1. Zr₂AgCd [P4/mmm, tetragonal], on the lattice of Zr2AgZn: r2SCAN meta-GGA (remark: without LO-TO splitting) highest optical phonon frequency at Γ 197 cm⁻¹
2. URhGa₅ [P4/mmm, tetragonal], +2.4% uniaxial strain along [100], other dimensions held: r2SCAN meta-GGA (remark: without LO-TO splitting) highest optical phonon frequency at Γ 250 cm⁻¹
3. Al₄As₃Sb [Pmm2, orthorhombic]: PET-OMAD-S+D3(BJ) (machine-learned potential) (remark: without LO-TO splitting) highest optical phonon frequency at Γ 375 cm⁻¹
4. t-selenium, +0.75% uniaxial strain along [1-100]: optB88-vdW (remark: doubtful: it relaxed to a cell whose proportions differ from the given one's by over 8%; without LO-TO splitting) highest optical phonon frequency at Γ 199 cm⁻¹; vs experiment: unstrained Se (trigonal, P3121): highest zone-centre phonon 233 cm⁻¹ (vibrational spectroscopy)
5. Ta4CP2N [P-3m1]: DFT (PBEsol) (remark: without LO-TO splitting) highest optical phonon frequency at Γ 650 cm⁻¹
6. BaY₂S₃ [P3̄m1, trigonal]: SevenNet-l3i5 (machine-learned potential) (remark: without LO-TO splitting) highest optical phonon frequency at Γ 269 cm⁻¹
7. Na2SICl3Br2 [Fmm2]: DFT (PBEsol) (remark: without LO-TO splitting) highest optical phonon frequency at Γ 336 cm⁻¹
8. lead diselenide [Pa3̄, cubic], +2.4% biaxial strain in the (111) plane: GFN1-xTB (tight binding) (remark: without LO-TO splitting) highest optical phonon frequency at Γ 295 cm⁻¹